formula	symmetry	case	functional	V/N [Å^3/atom]	experimental value
Sc3Pd2Al4	P-6, No. 174	-	PET-OMAD-S (machine-learned potential)	17.6	-
Mn5Si	Cmmm, No. 65	P = 8 GPa	PBEsol	10.3	-
Ag0.233Cu0.767GaO2	R-3m, No. 166	random solid solution	r2SCAN	11.1	-
Cu2MnTi3(PO4)6	P1, No. 1	-	r2SCAN+U	12.2	-
V2RuIr	Cmcm, No. 63	-	r2SCAN	13.6	-
ordered Hf0.25Zr0.75N	P-3m1, No. 164	-	revTPSS	11.9	-
La7Pt16	I-42m, No. 121	-	r2SCAN	20.7	-
TaNbC2	P63/mmc	-	r2SCAN	11.2	-
WCoNiSi3	Pmm2	-	PET-OMat-S (machine-learned potential)	13.8	-
SO3	P-421c	at 1 GPa	rev-vdW-DF2	12.7	SO3 (Pna21) at ambient pressure: volume = 14.49 Å³/atom (diffraction)
RbKAg2Cl6	P-1, No. 2	P = 2 GPa	MACE-MPA-0 (machine-learned potential)	26.8	-
Cd6PbS3Te4	R3m, No. 160	-	PBEsol	31.1	-
TmRu2	P63/mmc, No. 194	-	r2SCAN	17.1	-
LiGaSe2	I-42d	-	r2SCAN	23.3	LiGaSe2 (Pna21): volume = 22.98 Å³/atom (diffraction)
MgCd2S2Te	P3m1, No. 156	P = 6 GPa	PBEsol	24.5	-
ordered Cd0.4Hg0.6S	R3m, No. 160	-	HSE06	25.8	-
Mn2Cu5Au5	C2/m, No. 12	-	r2SCAN	14.7	-
Ti3ZrBi2P2	P3m1, No. 156	-	HSE06	19.2	-
Ta4MoSe10	Cm, No. 8	-	r2SCAN+D3(BJ)	21.7	-
barium orthophosphate (Ba3(PO4)2)	R-3m, No. 166	-	r2SCAN	14.7	volume = 14.64 Å³/atom (diffraction)
Cr2ZnGe	P213	-	r2SCAN	14.6	-
ThMn12-type titanium beryllide	-	-	PBE	8.6	-
ordered Hg0.75Cd0.25S	P-43m, No. 215	-	r2SCAN	25.9	-
SrGaB2O6	R-3, No. 148	(0001) in-plane biaxial strain of -1%	r2SCAN	11.3	-